{"compound": "B1 Nb1 Si1", "space_group": "Cmcm, #63", "method": "r2SCAN", "formation energy per atom [eV atom⁻¹]": -0.6}
{"compound": "Ag2 Hg1 Si1 Te4", "space_group": "I-42m, #121", "method": "r²SCAN+rVV10", "lattice thermal conductivity along the most conductive direction at room temperature (BTE, r2SCAN) [W/mK]": 0.48, "relative increase in κph at room temperature with all elements monoisotopic (r²SCAN including dispersion forces) [%]": 0.6}
{"compound": "Nb1 Ni6 Zn5", "space_group": "P2/m, #10", "method": "r2SCAN", "mean Bader atomic volume of niobium [Å3]": 12.9, "mean Bader atomic volume of nickel [Å3]": 12.4, "mean Bader atomic volume of zinc [Å3]": 11.5}
{"compound": "Mg4 Pt15 Sc1", "space_group": "P4/mmm, #123", "method": "r2SCAN", "real part ε1 of the complex permittivity for 633 nm light": -0.28, "imaginary part of the dielectric function at 633 nm": 25}
{"compound": "alpha-PbO2-type magnesium hydride", "system": "+0.8% uniaxial strain along [010]", "method": "HSE06", "atomic volume [Å³ per atom]": 10, "expt.": "unstrained MgH2 (P42/mnm): volume = 10.27 Å³/atom (diffraction)"}
{"compound": "MnCo3", "space_group": "Immm", "method": "r2SCAN", "bulk modulus [GPa]": 182}
{"compound": "Bi1 Ge4 Te5", "space_group": "Immm, #71", "method": "r²SCAN+rVV10", "unscreened Drude plasma energy [eV]": 4.26, "lowest unscreened intraband plasma energy over electric-field directions [eV]": 3.93, "lowest plasmon energy [eV]": 5.92, "localized surface plasmon resonance quality factor −ε1/ε2 at 633 nm": 0.89, "solar absorptivity of the opaque material [%]": 23, "daylight transmittance of a 10 nm film [%]": 9}
{"compound": "silver indium telluride", "space_group": "P-4m2, #115", "method": "MS0", "atomic volume [Å³ per atom]": 33, "expt.": "AgInTe2 (I-42d): volume = 33.02 Å³/atom (diffraction)"}
{"compound": "RbCuHfS3", "space_group": "Cmcm", "system": "(130) surface", "method": "r2SCAN", "surface energy per unit area [J/m²]": 0.4}
{"compound": "MgCd3Se2S2", "space_group": "Cmm2", "method": "LDA", "remark": "doubtful", "static dielectric constant": 9}
{"compound": "Ga2 P6 Sr5", "space_group": "Pbam, #55", "method": "r²SCAN+rVV10", "hull distance [meV per atom]": 18, "atomization energy per atom [eV atom⁻¹]": 3.96, "crystallographic density Dx [g/cm^3]": 3.92}
{"compound": "At2 Cd1", "space_group": "P-3m1, #164", "method": "rev-vdW-DF2", "atomic volume [Å³ per atom]": 40}
{"compound": "Bi2 N1 Sr4", "space_group": "Cmmm, #65", "method": "r²SCAN+rVV10", "position of the reflectivity dip [nm]": 650, "reflectance at the dip minimum [%]": 20}
{"compound": "Ba2CaB6O12", "space_group": "R-3c", "system": "holes", "method": "r²SCAN+SOC", "Seebeck coefficient (1e+18 cm⁻³ doping, 300 K) [μV K⁻¹]": 726, "Seebeck coefficient (1e+19 cm⁻³ doping, 300 K) [μV K⁻¹]": 527, "Seebeck coefficient (1e+20 cm⁻³ doping, 300 K) [μV K⁻¹]": 328, "Seebeck coefficient (1e+21 cm⁻³ doping, 300 K) [μV K⁻¹]": 127}
{"compound": "B4 Dy1 Ni1", "space_group": "I4/mmm, #139", "method": "r2SCAN", "F_vib(50 K) [meV per atom]": 89, "F_vib(100 K) [meV per atom]": 88, "F_vib(200 K) [meV per atom]": 81, "F_vib(298 K) [meV per atom]": 69, "F_vib(600 K) [meV per atom]": -2, "F_vib(1000 K) [meV per atom]": -147}
{"compound": "La1 Ni1 Rh1", "space_group": "Imma, #74", "method": "r2SCAN", "g(EF) [per eV per atom]": 0.65}
{"compound": "ordered ScSe0.75S0.25(2 0 1) slab", "space_group": "Cmmm, #65", "system": "outermost layer Sc, subsurface Sc2Se3S", "method": "r2SCAN", "out-of-plane displacement of outer scandium atoms (positive away from the slab centre) [Å]": -0.33}
{"compound": "Cl5 Pu1 Rb2", "space_group": "Pnma, #62", "method": "r²SCAN+U", "opposite-spin valence band edge below the VBM [eV]": 1.46, "opposite-spin conduction band edge above the CBM [eV]": 1.64}
{"compound": "Mn1 O4 Sn1", "space_group": "Cmmm, #65", "system": "at 600 K", "method": "r²SCAN+U", "median speed of the phonons responsible for heat conduction along the easiest heat-flow direction [km/s]": 3.6, "τ_median of heat carriers along the axis of largest κ [ps]": 4.0}
{"compound": "Au3 Pd5", "space_group": "Cmmm, #65", "method": "HSE06", "bulk modulus [GPa]": 163}
{"compound": "Bi1 Fe1 O1 Te2", "space_group": "P1, #1", "method": "r2SCAN", "Drude plasma frequency [eV]": 0.88, "rms Fermi velocity ⟨v_F²⟩^(1/2) [×10⁵ m/s]": 1.58, "product of electrical resistivity ρ and carrier mean free path λ [×10⁻¹⁶ Ω m²]": 117, "lowest Drude plasma frequency [eV]": 0.52, "Drude plasma energy (maximum over directions) [eV]": 1.26, "electrical resistivity times electron mean free path (ρ·λ) for transport along the best axis [×10⁻¹⁶ Ω m²]": 67.1}
{"compound": "La3O4Te", "space_group": "P4/mmm", "method": "r2SCAN", "average La Bader charge [e]": 2.05, "average O Bader charge [e]": -1.34, "average Te Bader charge [e]": -0.80}
{"compound": "Cu6 V1 Zn5", "space_group": "Cmmm, #65", "method": "r2SCAN", "formation energy per atom [eV atom⁻¹]": 0.0}
{"compound": "amorphous Ge54Si26Ti20 oxide", "method": "r²SCAN+rVV10", "remark": "a learned potential made the glass; this method failed its lab check; its conductivities tend to be low", "κAF(100 K) [W/mK]": 0.403, "κAF(150 K) [W/mK]": 0.519, "κAF(200 K) [W/mK]": 0.591, "κAF(250 K) [W/mK]": 0.642, "κAF(400 K) [W/mK]": 0.731, "κAF(500 K) [W/mK]": 0.762}
{"compound": "Mn1 Pt1 Rh1 Sc1", "space_group": "F-43m, #216", "method": "r2SCAN", "shortest Mn–Rh bond length [Å]": 2.74, "shortest Sc–Pt bond length [Å]": 2.74, "shortest Sc–Rh bond length [Å]": 2.74}
{"compound": "K3GeSe3", "space_group": "C2/m", "method": "r²SCAN+rVV10", "shortest Ge–Se bond length [Å]": 2.36, "shortest K–Se bond length [Å]": 3.24}
{"compound": "As2 Fe1 Mn3", "space_group": "Ibam, #72", "method": "r2SCAN", "3d orbital population per Mn atom (occupied states)": 5.6, "manganese 3d band centre (filled states only, Fermi level at zero) [eV]": -3.28, "3d orbital population per Fe atom (occupied states)": 6.8, "iron 3d band centre (filled states only, Fermi level at zero) [eV]": -2.61, "4s orbital population per As atom (occupied states)": 1.7, "arsenic 4s band centre (filled states only, Fermi level at zero) [eV]": -12.27}
{"compound": "Ba1 Ge1 La1", "space_group": "Cmcm, #63", "method": "r2SCAN", "net spin moment [μ_B/atom]": 0.0}
{"compound": "amorphous Co79B21", "method": "r2SCAN", "remark": "a learned potential made the glass; this method failed its lab check", "lattice component of the thermal conductivity at room temperature [W/mK]": 0.96}
{"compound": "Ga1 Rh7", "space_group": "Fm-3m, #225", "method": "PBEsol", "lowest ω_opt(Γ) (< 0 if imaginary) [cm^-1]": 115.8}
{"compound": "H6 Mg1 Sr2(0001) slab", "space_group": "P-3m1, #164", "system": "outermost layer Sr, subsurface 3 H", "method": "r2SCAN", "surface energy per unit area [J/m²]": 0.5}
{"compound": "La2NiPt3In2", "space_group": "P3m1", "method": "r2SCAN", "remark": "metallic, and in good metals electrons carry most of the heat", "B/G": 2.49, "longitudinal wave velocity [km/s]": 3.34, "transverse speed of sound [km/s]": 1.71, "Debye velocity [km/s]": 1.91, "Debye temp. [K]": 204, "minimum phonon thermal conductivity [W/mK]": 0.48}